Calculated properties

formula, symmetry, case, theory, result, measured
Ba3In2P4, C2/c, "Cr on In's site, in the growth that favours it most", r2SCAN+rVV10 with HSE06 band edges, formation energy with the Fermi level at midgap 0.83 eV, -
Pt2Ca3Ge4, C2/m, -, r²SCAN, reflectance trough wavelength 490 nm; reflectivity at the dip wavelength 44 %, -
AgAu9Sn2, P-1, -, r²SCAN, density of states at the Fermi energy including spin-orbit interaction 0.32 per eV per atom, -
double perovskite WCoBa2O6, -, -, HSE, cell volume per atom 13.3 Å^3/atom, volume 13.33 Å³/atom (diffraction)
GaEu2O3F, P4/nmm, -, r²SCAN, Eu 5d projected DOS at the Fermi level (states/eV per Eu atom) 0.006; Eu 4f projected DOS at the Fermi level (states/eV per Eu atom) 0.75; Ga 4s projected DOS at the Fermi level (states/eV per Ga atom) 0.005; Ga 4p projected DOS at the Fermi level (states/eV per Ga atom) 0.001; O 2p projected DOS at the Fermi level (states/eV per O atom) 0.007; F 2p projected DOS at the Fermi level (states/eV per F atom) 0.003, -
AlSiP, P3m1, -, r²SCAN, longitudinal e_max 0.04 C/m²; maximum longitudinal piezoelectric coefficient d33* 0.3 pC/N; maximum shear piezoelectric coefficient d 0.4 pC/N; absolute value of the hydrostatic piezoelectric modulus dh 0.0 pC/N; highest longitudinal piezoelectric coefficient g 2.9 mV m/N; largest electromechanical coupling k_t² 0.0 %, -
RbBe2P3O10, C2/c, -, r²SCAN, Bader partial charge averaged over Rb sites 0.92 e; Bader partial charge averaged over Be sites 1.78 e; Bader partial charge averaged over P sites 3.89 e; Bader partial charge averaged over O sites -1.61 e, -
ZnFe22C6, Fm-3m, -, r²SCAN, magnetisation μ0M 2.13 T; spin polarization P at the Fermi energy -56 %, -